Tl2CuCl2Br2 [I4/mmm, no. 139] was studied in PBEsol+DMFT, where its γ equals 16.065 mJ/(mol K²).
Ca3MgIn2 [P4/mmm, no. 123] was studied in DFT (r2SCAN), where its energy above the convex hull equals 25 meV/atom, its atomisation energy per atom equals 2.55 eV per atom, its density of states at the Fermi level equals 0.54 per eV per atom, its Sommerfeld parameter γ from the bare DOS at EF equals 7.68 mJ/(mol K²) and its ρ equals 3.55 g cm⁻³.
Within DFT (r2SCAN), delta-dinickel silicide (Ni2Si) is found to have a 300 K volume of 10.78 Å³/atom, a ρ(300 K) of 7.47 g cm⁻³, a static-lattice bulk modulus of 210 GPa, a bulk modulus K at T = 0 K of 205 GPa, a bulk modulus K at T = 300 K of 199 GPa and an isobaric heat capacity at 300 K of 68.4 J/(mol K). In the lab, it shows a volume of 10.92 Å³/atom (diffraction), a density of 7.2 g/cm³ (290 K), a bulk modulus of 147 GPa (Pbnm, third-order Birch-Murnaghan fit to 75 GPa, X-ray diffraction) and a heat capacity of 72.57 J/(mol K) (298.15 K).
Within PBEsol+DMFT, Mg2RhIn [Cmcm, no. 63] is found to have a γ of 4.496 mJ/(mol K²).